Experiments find that KCdF3 (Pnma, Z = 4, diffraction) has a unit cell volume of 322.6 Å³.